Simulation summary

| Compound | Symmetry | Method | Maximum Pourbaix decomposition energy at pH 13 from −0.7 to 0.7 V [eV per atom] |
|---|---|---|---|
| PtSbTe | P213 | a Pourbaix diagram (r2SCAN+rVV10, with tabulated energies of ions and oxides) | 0.82 |